At the HSE06 level, the B_Si-Ti_Si associate in β-Si₃N₄ [No. 176] shows an Eb for Fermi energy at the valence band edge (> 0 is attractive) of 0.20 eV, an Eb for Fermi energy at mid-gap (> 0 is attractive) of 0.22 eV, an Eb for Fermi energy at the conduction band edge (> 0 is attractive) of -0.65 eV and an Eb for neutral defects (> 0 is attractive) of 0.20 eV.
According to PBEsol, InGaN₂ [No. 166] (at 1.5 GPa) has a calculated energy band gap of 0.54 eV. Experimentally, In0.5Ga0.5N (alloy, wurtzite, P63mc) has a band gap of 1.75 eV (film, 295 K, optical absorption).
According to r2SCAN, VPt₄ [No. 87] has an average Bader charge of V of 1.43 e and an average Bader charge of Pt of -0.36 e.
At the r2SCAN+U level, Sr₂CoMoO₆ [No. 14] shows a bulk modulus B of 147 GPa.
According to r2SCAN, α-LiAlO₂ [No. 166] has an ab-plane hole mass of 4.1 m₀ and a c-axis hole effective mass of 0.91 m₀.
At the r2SCAN level, RbLi₇O₄ [No. 215] shows a calculated energy band gap of 4.24 eV.
According to r2SCAN with the coupling to phonons, CsCl-type PdBe (spin-orbit: if heavy) has a Sommerfeld constant from r2SCAN with any spin-orbit coupling correction included of 3.80 mJ/(mol K²).
At the a dielectric-dependent hybrid+SOC level, the PbSnO₃/KₓAg₁₋ₓTaO₃ (x = 0.5) interface, strained to PbSnO₃ (001) (remark: this method failed a lab check: barrier for electrons) shows a conduction band step from PbSnO₃ to K₀.₅Ag₀.₅TaO₃ of 0.114 eV.
At the SevenNet-l3i5 (machine-learned potential) level, 1T-LiTiS₂ [No. 164] shows a formation energy of -1.45 eV atom⁻¹.
At the r2SCAN level, Rb₂KPbF₈ [No. 10] shows a V/N of 19.6 A^3/atom.
According to r2SCAN+rVV10, Sc₂HfN₃ [No. 71] has a formation energy of -2.30 eV atom⁻¹.
At the r2SCAN+DMFT at 600 K with a fixed double counting, paramagnetic level, Co5Ge [P21/m] (double counting: fixed, bands: r2scan, kelvin: 600) shows an Eg (DMFT, paramagnetic) of 0.0 eV, a largest dynamically screened local magnetic moment along a single axis in the paramagnetic phase (DMFT) of 0.69 Bohr magnetons and a maximum instantaneous local moment along a single axis (DMFT) of 1.55 Bohr magnetons.
At the r2SCAN level, WIr [No. 62] shows a density of 20.93 g cm⁻³, a signed distance to the hull of all other phases (positive above) of 84 meV per atom, a cohesive energy of 7.76 eV atom⁻¹ and a total density of states (TDOS) at EF of 0.55 per eV per atom.
According to r2SCAN, Ba₂SrV₂O₈ [No. 160] has an E_hull of 9 meV per atom, a cohesive energy of 6.05 eV atom⁻¹ and a density of 4.96 g cm⁻³.
At the r2SCAN level, amorphous Si30Te70 (remark: a learned potential made the glass) shows a static relative permittivity of 10.264.
At the HSE06 level, the Zr 3d5/2 core level of NZP-type BaZr₄(PO₄)₆ shows a binding energy relative to the valence band maximum of 178.54 eV.
According to r2SCAN, PtGe [No. 12] has a closest Pt–Ge contact distance of 2.47 Å.
At the HSE06 level, MgHg4TeSe4 [I-4] shows a calculated energy band gap of 0.58 eV.
At the PET-OMat-S (machine-learned potential) level, Ti₄CuZn [No. 123] (remark: without LO-TO splitting) shows a maximum zone-center phonon frequency (no LO-TO splitting) of 275 1/cm.
According to r2SCAN+SOC, electrons in Ca[B(OH)₄]₂·2H₂O [No. 13] has a Seebeck coefficient at 300 K and a carrier concentration of 1e+18 cm⁻³ of -416 uV/K, a Seebeck coefficient at 300 K and a carrier concentration of 1e+19 cm⁻³ of -224 uV/K and a Seebeck coefficient at 300 K and a carrier concentration of 1e+20 cm⁻³ of -75 uV/K.
According to r2SCAN, LiEu₂Fe₂N₃ [No. 15] has a formation energy of -0.79 eV atom⁻¹.
At the GW (G₀W₀@PBE) level, perovskite KZnF₃ [No. 221] (+2.4% biaxial strain in the (110) plane, other dimensions held) shows a calculated Eg^dir of 8.596 eV.
According to r2SCAN, CrAlB₄ [No. 71] (remark: With all its spins parallel, the crystal lies 62 meV per spin above this order in r2SCAN, which is far less than in the model. So its spins don't follow the model, and none of these values can be relied on) has a Weiss constant θ of -714 K.
According to r2SCAN+rVV10, Li₂ThSnSe₄ [No. 10] has a mean Bader basin volume V_Bader of Li of 4.2 Å³, a mean Bader basin volume V_Bader of Th of 21.9 Å³, a mean Bader basin volume V_Bader of Sn of 22.8 Å³ and a mean Bader basin volume V_Bader of Se of 35.9 Å³.
According to r2SCAN0, trigonal Se [No. 154] has a calculated energy band gap of 3.08 eV. When it is measured, the band gap is 1.74 eV.
At the HSE06+SOC level, TlScSe₂ [No. 166] shows an intrinsic Saa(600 K) of 171 uV/K, an intrinsic Saa(900 K) of 72 uV/K, a thermoelectric power of the undoped crystal parallel to the c axis at 600 K of 547 uV/K and a thermoelectric power of the undoped crystal parallel to the c axis at 900 K of 392 uV/K.
According to r2SCAN with HSE06 band edges, largely disordered Al3Ir on amorphous HfO2 with 2 O/nm² between them (remark: a learned potential made the glass; doubtful) has an EF − Ev at the interface of 4.394 eV.
At the r2SCAN level, Sc₂Ni₂Sn₃ [No. 63] shows a bare conduction-electron plasma energy Ep of 2.87 eV, a lowest principal unscreened plasma frequency of 2.62 eV, a lowest-energy plasmon of 14.66 eV, an αs (opaque sample) of 46 %, a T_vis of a 10 nm film of 26 % and a width of the hyperbolic frequency range of 0.00 eV.
At the r2SCAN level, N substituting for C (site 2 of 2) in Hf4GaC3 [P63/mmc] (1 in 18) (remark: doubtful) shows a substitution energy E_sub of -1.74 eV.
At the r2SCAN+rVV10 level, the NbB (010)/c-BN (110) interface, coincidence cell 2 (remark: this method failed a lab check: work of separation) shows a separation work of 2.87 J/m2.
At the HSE06 level, K₃OsO₄(OH)₂ [No. 11] shows a magnitude of the largest Os magnetic moment within atomic spheres of 0.37 Bohr magnetons and a magnitude of the largest O magnetic moment within atomic spheres of 0.14 Bohr magnetons.
At the LDA level, Hf₂SnV₂Se₁₀ [No. 164] (remark: doubtful: it includes the strain energy of another functional's geometry) shows a formation energy of -0.80 eV atom⁻¹.